Ionization energy
- praseodymium: 5.47 eV
- tungsten: 7.86 eV
- molybdenum: 7.09 eV
- lutetium: 5.43 eV
- sulfur: 10.36 eV
- cadmium: 8.99 eV
- radium: 5.28 eV
- carbon: 11.26 eV
- aluminum: 5.99 eV
- argon: 15.76 eV